r2SCAN gives Cu4Ga3Sc2 (space group Cmce) an unscreened intraband plasma energy of 3.97 eV, a minimum unscreened plasma energy over polarizations of 3.40 eV, an energy of the lowest plasmon mode of 14.16 eV, a −Re(ε)/Im(ε) at a wavelength of 633 nm of 0.67, a solar energy absorption of an opaque layer of 34 % and a fraction of daylight transmitted by a 10-nm-thick film of 36 %. r2SCAN gives NSc3Sn (space group Pm-3m) a Fermi-level DOS projected onto Sc 3d orbitals (per eV per Sc atom) of 0.84, a Fermi-level DOS projected onto Sn 5s orbitals (per eV per Sn atom) of 0.009, a Fermi-level DOS projected onto Sn 5p orbitals (per eV per Sn atom) of 0.12 and a Fermi-level DOS projected onto N 2p orbitals (per eV per N atom) of 0.050. HISS gives Sc4AsP2Te (space group Cmmm) a mean density of states in a window of roughly ±0.2 eV centred on E_F of 0.216 states/eV per atom. r2SCAN predicts that Sr2LaMg (space group P4mm) has a log-log slope of magnetic moment versus volume of 0.23 and a bulk modulus of 18.0 GPa. r2SCAN+rVV10 predicts that TlBi3 (space group Pm-3m) has a modulus of elasticity in shear of 9 GPa and a Young's modulus E of 25 GPa. r2SCAN+rVV10 predicts that Hg2MnSe6Ta2 (space group C2/m) has a NN Ta–Se separation of 2.58 Å, a NN Mn–Se separation of 2.63 Å and a NN Hg–Se separation of 3.31 Å. r2SCAN+U gives Cr2O11P3 (space group C2/c) a Cr 3d orbital occupancy per atom of 4.0, a Cr 3d-band center vs. VBM (occupied states) of -2.94 eV, a P 3p orbital occupancy per atom of 1.1, a P 3p-band center vs. VBM (occupied states) of -6.05 eV, an O 2p orbital occupancy per atom of 5.0 and an O 2p-band center vs. VBM (occupied states) of -3.79 eV. r2SCAN+rVV10 predicts that As2CsRbSn2 (space group P3m1) has an electron band mass of 0.14 m0. r2SCAN gives Ca3CuGa3Sn2 (space group P-62m) a width of the photon-energy range with hyperbolic dispersion of 0.01 eV and a mean imaginary dielectric constant ε₂ due to interband transitions at wavelengths of 800 to 2500 nm of 36. r2SCAN predicts that Fe3Sb2Ti2 (space group R3m) (at 300 K) has an ω at 50% κ_ph accumulation (100 nm grains) of 93 1/cm and an ω at 90% κ_ph accumulation (100 nm grains) of 204 1/cm. r2SCAN with HSE06 band edges gives N on Se's site in Cu2InAlSe4 (space group I-42m) (in the growth that favours it most) a formation energy in the 0 charge state with the Fermi level at the valence band maximum of 3.12 eV and a formation energy in the -1 charge state with the Fermi level at the valence band maximum of 3.19 eV. r2SCAN+rVV10 gives Be12Ti (space group I4/mmm) a volume of 8.5 Å^3/atom. r2SCAN predicts that SnGeSeTe (space group Pmmm) has a ΔE_f of -0.14 eV atom⁻¹. r2SCAN predicts that Co2Ga5Hf (space group I4/mmm) has a DOS at E_F with SOC of 0.35 per eV per atom. r2SCAN gives MnS7Sc4 (space group Cm) a volume of 19.1 Å^3/atom. PBEsol+DMFT at 600 K with a fixed double counting predicts that Cu4Ni3Pd5 (space group P4/mmm) (double counting: fixed, bands: pbesol, kelvin: 600) has a share of the density of states projected onto magnetic ions at the poorer gap edge in dynamical mean-field theory (0 if there is no gap or a wide band sets it) of 0.00 %. PBEsol+D3 gives a 2D form of AsP (space group R-3m) (2 layers) a conduction band minimum below the vacuum level of 4.40 eV. r2SCAN+U predicts that Ni3Mn2V(PO4)6 (space group R3) has a V_zz(V) of 0.81 ×10²¹ V/m², a η of the EFG at V of 0.00, an abs(C_Q) for V of 1.02 MHz and a max. NQR freq. (V) of 0.218 MHz. r2SCAN with HSE06 band edges predicts that an Y-on-Sr substitution in O3SeSr (space group P21/m) (in the growth that favours it most) has a formation energy in the +1 charge state with the Fermi level at the valence band maximum of -1.74 eV, a formation energy in the 0 charge state with the Fermi level at the valence band maximum of 1.74 eV and a formation energy in the -1 charge state with the Fermi level at the valence band maximum of 5.47 eV. r2SCAN gives the CsNbTe2 (0001) surface (space group P63/mmc) a surface energy γ of 0.30 J/m². TM gives MoWCr4 (space group Pmma) (remark: doubtful: it includes the strain energy of another functional's geometry) a ΔE_f of 0.11 eV atom⁻¹. PBEsol gives B2 CoGa a volume of 11.4 Å^3/atom. Measurements on it find a volume of 11.92 Å³/atom (diffraction). r2SCAN+rVV10 with HSE06 band edges predicts that TeO2(101) on a Se(10-10) substrate has a hole barrier from the film into the substrate of -1.48 eV and an electron barrier from the substrate into the film of 1.07 eV. r2SCAN gives SbSi2Ti5 (space group I4/mcm) (remark: metallic, and in good metals electrons carry most of the heat) a bulk-to-shear modulus ratio of 1.56, a longitudinal sound velocity of 6.96 km/s, a shear sound velocity of 4.09 km/s, an average speed of sound of 4.53 km/s, a characteristic Debye temperature Θ of 531 K and a κ_min of 1.3 W/(m·K). PBEsol predicts that SSc2Si (space group R-3m) has an elastic stiffness c13 of 70.13 GPa, an elastic stiffness c33 of 153.3 GPa, an elastic stiffness c44 of 80.54 GPa, a Poisson's ratio (Voigt–Reuss–Hill average) of 0.317, an aggregate compressional wave velocity V_P of 6.443 km/s and a v_t (polycrystal) of 3.335 km/s. r2SCAN+rVV10 predicts that SbTe (space group P-3m1) (remark: metallic, and in good metals electrons carry most of the heat) has a bulk-to-shear modulus ratio of 1.55, a longitudinal sound velocity of 3.11 km/s, a shear sound velocity of 1.83 km/s, an average speed of sound of 2.03 km/s, a characteristic Debye temperature Θ of 190 K and a κ_min of 0.37 W/(m·K). r2SCAN+rVV10 gives orthorhombic Se2Si (at 600 K) a lattice thermal conductivity of 2.4 W/(m·K), a lattice thermal conductivity without isotope scattering of 2.4 W/(m·K), a lattice thermal conductivity of a polycrystal with 100 nm grains of 2.1 W/(m·K), a lattice component of thermal diffusivity of 1.7 mm²/s, an isochoric heat capacity Cv of 1.43 MJ/(m³ K) and an anharmonic linewidth/frequency (heat-capacity-weighted, %) of 4.5. r2SCAN with HSE06 band edges gives a Te-on-Sb substitution in CdSb-type SbZn a transition level (-/+) above E_v of 0.31 eV and a transition level (-/+) below E_c of 0.31 eV. r2SCAN gives MgZn4Zr3 (space group I4/mmm) a wavelength of the reflectance dip of 460 nm and a reflectance R(λ_dip) of 51 %. r2SCAN gives Hf2Rh3Zn (space group P-3m1) a σ_abs/V for a small spherical nanoparticle in water at λ = 400–700 nm of 13 μm²/μm³ and a σ_abs/V for a small spherical nanoparticle in water at λ = 700–1350 nm of 6.9 μm²/μm³. r2SCAN gives Au6CrPd (space group P4/mmm) a plasma frequency of 5.17 eV, a v_F,rms of 7.53 ×10⁵ m/s, a bulk resistivity × electron mean free path of 15.1 ×10⁻¹⁶ Ω m², a min. plasma freq. of 4.24 eV, a maximum plasma frequency of 5.58 eV and a resistivity scaling figure of merit ρλ for the best axis of 13.5 ×10⁻¹⁶ Ω m². r2SCAN gives Mg4La4N4SO3 (space group Cm) (+4.5% biaxial strain in the (001) plane) a volume of 17.8 Å^3/atom.